Crystal  Symmetry  Case  Theory  Result  observed
EuTi2Ir2  I4/mmm  on the lattice of CaTi2Ir2  HSE06  lowest optical phonon at the zone centre (negative if imaginary) 97.68 cm⁻¹  -
Hf₃Ru₂Pt  P4/mmm  -  PBEsol  lowest optical phonon at the zone centre (negative if imaginary) 58.34 cm⁻¹  -
Tl₂SiSe₃  P1̄  -2.4% isotropic strain within the (001) plane  HSE06  lowest optical phonon at the zone centre (negative if imaginary) 23.67 cm⁻¹  -
Ti₃Co  Immm  applied [100]–[001] shear of +3%  r2SCAN  lowest optical phonon at the zone centre (negative if imaginary) 142.8 cm⁻¹  -
ordered ZnSe₀.₂₅Te₀.₇₅  P4/mmm  -  r2SCAN  lowest optical phonon at the zone centre (negative if imaginary) -84.59 cm⁻¹  -
K3MoO3F3  R3  -  PBEsol  lowest optical phonon at the zone centre (negative if imaginary) 81.71 cm⁻¹; mean electronic relative permittivity 2.501; long-wavelength refractive index (mean over directions) 1.582; birefringence (extraordinary less ordinary index) -0.075  -
MoCd4  Im-3m  on the lattice of MoIn4  PBEsol  lowest optical phonon at the zone centre (negative if imaginary) 27.88 cm⁻¹  -
TaNb4  R-3m  on the lattice of TaMo4  r2SCAN  lowest optical phonon at the zone centre (negative if imaginary) 135.3 cm⁻¹  -
Mn₂B₂Si  Cmmm  under biaxial strain of -2.4% in the (001) plane, other dimensions fixed  PBEsol  lowest optical phonon at the zone centre (negative if imaginary) 208.2 cm⁻¹  -
In₃As₂  R3̄m  -  PET-OMat-S (machine-learned potential)  lowest optical phonon at the zone centre (negative if imaginary) 36.12 cm⁻¹  -
LaCoAl₅  P4/mmm  under 6 GPa pressure  MACE-MPA-0 (machine-learned potential)  lowest optical phonon at the zone centre (negative if imaginary) 132.8 cm⁻¹  -
CaCu2Sn2  C2/m  on the lattice of SrCu2Sn2  HSE06  lowest optical phonon at the zone centre (negative if imaginary) 90.30 cm⁻¹  -
Nb₂W₂CN₃  Pmm2  -  PBEsol  lowest optical phonon at the zone centre (negative if imaginary) 114.8 cm⁻¹; electron-phonon coupling constant λ 0.610; electrons' mean free path at 300 K 4.017 nm  -
MgSbSe₂I  C2/m  uniaxial [100] strain of -0.8%  PBEsol  lowest optical phonon at the zone centre (negative if imaginary) 40.09 cm⁻¹; mean electronic relative permittivity 9.871; long-wavelength refractive index (mean over directions) 3.142  -
Ta₆As₅P  P6̄2m  -  PBEsol  lowest optical phonon at the zone centre (negative if imaginary) 111.1 cm⁻¹  -
BeTe  P4₂/mnm  uniaxial [110] strain of -1%  r2SCAN  lowest optical phonon at the zone centre (negative if imaginary) 22.99 cm⁻¹; mean electronic relative permittivity 6.537; long-wavelength refractive index (mean over directions) 2.557  unstrained BeTe (F-43m): electronic permittivity = 6.9, refractive index = 2.65 (at 589 nm)
La₂AsTe  P4/mmm  -  LDA  lowest optical phonon at the zone centre (negative if imaginary) 64.14 cm⁻¹  -
Ti₃In  I4/mmm  uniaxial [001] strain of +2%  r2SCAN  lowest optical phonon at the zone centre (negative if imaginary) 127.5 cm⁻¹  -
Sr3SSe2  P-3m1  -  HISS  lowest optical phonon at the zone centre (negative if imaginary) 80.10 cm⁻¹  -
wurtzite BeS  -  +1% isotropic strain within the (0001) plane  PBEsol  lowest optical phonon at the zone centre (negative if imaginary) 162.3 cm⁻¹; mean lattice thermal conductivity at 300 K 125.1 W/(m K); lattice thermal conductivity across the c axis at 300 K 126.5 W/(m K); lattice thermal conductivity along the c axis at 300 K 122.2 W/(m K); mean lattice thermal conductivity at 300 K with a single isotope of each element 133.7 W/(m K)  -
LiLa₂AuO₂Te₂  P4̄m2  -  r2SCAN  lowest optical phonon at the zone centre (negative if imaginary) 31.50 cm⁻¹; mean electronic relative permittivity 7.640; long-wavelength refractive index (mean over directions) 2.764  -
K2Cd2OSe2  C2/m  -  HSE06  lowest optical phonon at the zone centre (negative if imaginary) 63.19 cm⁻¹  -
CdGeP₂ chalcopyrite  -  -  LDA  lowest optical phonon at the zone centre (negative if imaginary) 61.83 cm⁻¹  -
K2YO6Br  Fm-3m  on the lattice of K2YO6I  r2SCAN  lowest optical phonon at the zone centre (negative if imaginary) 137.2 cm⁻¹; birefringence (extraordinary less ordinary index) 0.000  -